Computed values

Ca6N2Se3 (R-3c) by DFT (r2SCAN) -> 50 K vibrational entropy 28 J/(mol K), 100 K vibrational entropy 102 J/(mol K), 200 K vibrational entropy 233 J/(mol K), 298 K vibrational entropy 328 J/(mol K), 600 K vibrational entropy 509 J/(mol K), 1000 K vibrational entropy 647 J/(mol K)
Ba7GeB6O18 (R-3) by DFT (r2SCAN) -> 50 K vibrational entropy 77 J/(mol K), 100 K vibrational entropy 221 J/(mol K), 200 K vibrational entropy 480 J/(mol K), 298 K vibrational entropy 678 J/(mol K), 600 K vibrational entropy 1120 J/(mol K), 1000 K vibrational entropy 1491 J/(mol K)
Ta2AlO6 (P4_2/mnm) by DFT (r2SCAN) -> C_v(50 K) 18.9 J/(mol K), C_v(100 K) 55.8 J/(mol K), C_v(200 K) 123.3 J/(mol K), C_v(298 K) 162.9 J/(mol K), C_v(600 K) 205.2 J/(mol K), C_v(1000 K) 216.9 J/(mol K)
PdRuSc6 (I4/mmm) by DFT (r2SCAN) -> energy above hull (E_hull) 74 meV atom⁻¹, atomisation energy per atom 4.69 eV per atom, D(E_F) 0.67 per eV per atom, Sommerfeld parameter γ from the bare DOS at E_F 12.72 mJ/(mol K²), crystallographic density D_x 4.68 g cm⁻³
Re2TlO2F6 (C2/m) by DFT (r2SCAN) -> energy above hull (E_hull) 26 meV atom⁻¹, atomisation energy per atom 4.67 eV per atom, D(E_F) 0.22 per eV per atom, Sommerfeld parameter γ from the bare DOS at E_F 5.7 mJ/(mol K²), crystallographic density D_x 7.51 g cm⁻³, formation enthalpy with spin-orbit coupling -2.087 eV per atom
AuSr2Sb2 (C2/m) by r2SCAN+rVV10 -> energy above hull (E_hull) 79 meV atom⁻¹, atomisation energy per atom 3.65 eV per atom, D(E_F) 0.07 per eV per atom, Sommerfeld parameter γ from the bare DOS at E_F 0.80 mJ/(mol K²), crystallographic density D_x 6.66 g cm⁻³, formation enthalpy with spin-orbit coupling -0.990 eV per atom
RuMo3CN (C2) by PBEsol+DMFT -> Sommerfeld coefficient γ 10.638 mJ/(mol K²)
β-Cr2N (P-31m), +1% axial strain in the [1-100] direction by PBEsol+DMFT -> Sommerfeld coefficient γ 12.480 mJ/(mol K²)
Ga2Ta (Cmcm) by DFT (r2SCAN) -> energy above hull (E_hull) 23 meV atom⁻¹, atomisation energy per atom 4.78 eV per atom, D(E_F) 0.32 per eV per atom, Sommerfeld parameter γ from the bare DOS at E_F 2.22 mJ/(mol K²), crystallographic density D_x 11.08 g cm⁻³, formation enthalpy with spin-orbit coupling -0.232 eV per atom
FeMgLiO3 (Imm2) by harmonic phonons in HSE06 (as a correction to r2SCAN's, with PBEsol+U's Born charges) -> vibrational entropy at 298 K (HSE06) 92.4 J/(mol K), heat capacity at 298 K in the harmonic approximation (HSE06) 113.4 J/(mol K), first phononic band gap edge ratio ω_top/ω_bottom from HSE06 (1 when there is no gap) 1, maximum HSE06 phonon frequency at Γ (no NAC) 573 cm⁻¹, wavenumber of the largest imaginary mode at the HSE06 level (written as negative, 0 if absent) 0 cm⁻¹, wavenumber of the lowest-lying q = 0 optical phonon at the HSE06 level (negative for an unstable mode) 208 cm⁻¹
Zn5Cu3La2 (P-4m2) by DFT (r2SCAN) -> energy above hull (E_hull) 60 meV atom⁻¹, atomisation energy per atom 2.95 eV per atom, D(E_F) 0.70 per eV per atom, Sommerfeld parameter γ from the bare DOS at E_F 16.4 mJ/(mol K²), crystallographic density D_x 7.15 g cm⁻³
Fe (Fm-3m), under 5 GPa by PET-OMAD-S (machine-learned potential) -> directionally averaged linear coefficient of thermal expansion (CTE) at room temperature 10.78 ×10⁻⁶ K⁻¹, heat-capacity-weighted average of the mode Grüneisen parameters at room temperature 2.742, C_p at room temperature 23.10 J/(mol K), entropy at 298.15 K 24.11 J/(mol K); vs measured: Fe (Im-3m) at ambient pressure: Grüneisen parameter = 1.7 (298 K, from compiled expansion); Fe (alpha, Im-3m) at ambient pressure: linear thermal expansion coefficient = 12.1 10⁻⁶/K; Fe (bcc, Im-3m) at ambient pressure: heat capacity = 24.6 J/(mol K); Fe (α, Im-3m) at ambient pressure: standard entropy = 27.28 J/(mol K) (298 K)
InAu3Ag12 (P4/mmm) by DFT (r2SCAN) -> energy above hull (E_hull) 14 meV atom⁻¹, atomisation energy per atom 3.00 eV per atom, D(E_F) 0.26 per eV per atom, Sommerfeld parameter γ from the bare DOS at E_F 9.6 mJ/(mol K²), crystallographic density D_x 11.82 g cm⁻³, formation enthalpy with spin-orbit coupling -0.054 eV per atom
a-Ge–As–Sb–Te (15 at.% Ge, 17 at.% As, 5 at.% Sb and 63 at.% Te) by r2SCAN+rVV10 (remark: a learned potential made the glass) -> S_vib(300 K) 5.66 k_B per atom, ZPE 20.4 meV atom⁻¹
PtNiY2 (Pmc2_1) by DFT (r2SCAN) -> energy above hull (E_hull) 0.0 meV atom⁻¹, atomisation energy per atom 5.51 eV per atom, D(E_F) 0.67 per eV per atom, Sommerfeld parameter γ from the bare DOS at E_F 6.28 mJ/(mol K²), crystallographic density D_x 8.46 g cm⁻³, formation enthalpy with spin-orbit coupling -0.857 eV per atom
TlFe13Pr6 (I4/mcm) by DFT (r2SCAN) -> energy above hull (E_hull) 27 meV atom⁻¹, D(E_F) 0.76 per eV per atom, Sommerfeld parameter γ from the bare DOS at E_F 35.6 mJ/(mol K²), crystallographic density D_x 7.43 g cm⁻³, total mag. moment w/o 4f contribution 29.86 μB per formula unit, formation enthalpy with spin-orbit coupling -0.036 eV per atom
SnCo5Mg2B2 (P4/mbm) by DFT (r2SCAN) -> energy above hull (E_hull) 80 meV atom⁻¹, atomisation energy per atom 4.38 eV per atom, D(E_F) 0.28 per eV per atom, Sommerfeld parameter γ from the bare DOS at E_F 6.7 mJ/(mol K²), crystallographic density D_x 7.04 g cm⁻³, formation enthalpy with spin-orbit coupling -0.113 eV per atom
ZnPt2Mo (P4/mmm) by DFT (r2SCAN) -> energy above hull (E_hull) 24 meV atom⁻¹, atomisation energy per atom 5.08 eV per atom, D(E_F) 0.48 per eV per atom, Sommerfeld parameter γ from the bare DOS at E_F 4.56 mJ/(mol K²), crystallographic density D_x 15.58 g cm⁻³, formation enthalpy with spin-orbit coupling -0.448 eV per atom
In2Ag15Ca2 (R-3m) by DFT (r2SCAN) -> energy above hull (E_hull) 34 meV atom⁻¹, atomisation energy per atom 2.85 eV per atom, D(E_F) 0.36 per eV per atom, Sommerfeld parameter γ from the bare DOS at E_F 16.1 mJ/(mol K²), crystallographic density D_x 8.41 g cm⁻³
HfNbB2 (Amm2) by PBEsol+DMFT -> Sommerfeld coefficient γ 3.420 mJ/(mol K²)
MnP-type ZrTe (Pnma) by DFT (r2SCAN) -> energy above hull (E_hull) 25 meV atom⁻¹, atomisation energy per atom 4.99 eV per atom, D(E_F) 0.37 per eV per atom, Sommerfeld parameter γ from the bare DOS at E_F 1.76 mJ/(mol K²), crystallographic density D_x 7.33 g cm⁻³, formation enthalpy with spin-orbit coupling -1.005 eV per atom
BaLaAgTe2Se (Cmcm) by r2SCAN+rVV10 -> C_v(50 K) 82.8 J/(mol K), C_v(100 K) 125.4 J/(mol K), C_v(200 K) 142.8 J/(mol K), C_v(298 K) 146.4 J/(mol K), C_v(600 K) 148.8 J/(mol K), C_v(1000 K) 149.4 J/(mol K)
Mg2Ti3 (R-3m), (0001)-plane biaxial strain: -2.4% by PBEsol+DMFT -> Sommerfeld coefficient γ 35.090 mJ/(mol K²)
Ga2AlCo9 (Immm) by PBEsol+DMFT -> Sommerfeld coefficient γ 298.2 mJ/(mol K²)
TiCe4O4Se4 (C2/m) by DFT (r2SCAN) -> energy above hull (E_hull) 0.0 meV atom⁻¹, atomisation energy per atom 6.16 eV per atom, D(E_F) 0.78 per eV per atom, Sommerfeld parameter γ from the bare DOS at E_F 23.8 mJ/(mol K²), crystallographic density D_x 5.98 g cm⁻³
Zn3PtY3Si2 (P-62m) by DFT (r2SCAN) -> energy above hull (E_hull) 3 meV atom⁻¹, atomisation energy per atom 4.36 eV per atom, D(E_F) 0.42 per eV per atom, Sommerfeld parameter γ from the bare DOS at E_F 8.91 mJ/(mol K²), crystallographic density D_x 6.85 g cm⁻³, formation enthalpy with spin-orbit coupling -0.825 eV per atom
Au2SiBi (R-3m) by DFT (r2SCAN) -> energy above hull (E_hull) 94 meV atom⁻¹, atomisation energy per atom 3.37 eV per atom, D(E_F) 0.39 per eV per atom, Sommerfeld parameter γ from the bare DOS at E_F 3.68 mJ/(mol K²), crystallographic density D_x 12.41 g cm⁻³, formation enthalpy with spin-orbit coupling 0.087 eV per atom
a-Mo–W–B–N (37 at.% Mo, 13 at.% W, 40 at.% B and 10 at.% N) by DFT (r2SCAN) (remark: a learned potential made the glass) -> total DOS at the Fermi level 0.41 per eV per atom, band-structure Sommerfeld coefficient γ_band 1.15 ×10⁻⁴ k_B/K per atom
Zr3NbTe8 (R-3m) by r2SCAN+rVV10 -> energy above hull (E_hull) 44 meV atom⁻¹, atomisation energy per atom 4.61 eV per atom, D(E_F) 0.37 per eV per atom, Sommerfeld parameter γ from the bare DOS at E_F 10.6 mJ/(mol K²), crystallographic density D_x 6.26 g cm⁻³, formation enthalpy with spin-orbit coupling -0.880 eV per atom
InFe4Ti (F-43m) by PBEsol+DMFT -> Sommerfeld coefficient γ 60.06 mJ/(mol K²)
Ir7La2 (P6_3/mmc) by DFT (r2SCAN) -> energy above hull (E_hull) 19 meV atom⁻¹, atomisation energy per atom 6.92 eV per atom, D(E_F) 0.85 per eV per atom, Sommerfeld parameter γ from the bare DOS at E_F 18.00 mJ/(mol K²), crystallographic density D_x 16.38 g cm⁻³, formation enthalpy with spin-orbit coupling -0.510 eV per atom
CrCsCl3 (C2/c) by r2SCAN+U+rVV10 -> 50 K vibrational entropy 34.0 J/(mol K), 100 K vibrational entropy 82.5 J/(mol K), 200 K vibrational entropy 152.5 J/(mol K), 298 K vibrational entropy 198.5 J/(mol K), 600 K vibrational entropy 283.5 J/(mol K), 1000 K vibrational entropy 346.5 J/(mol K)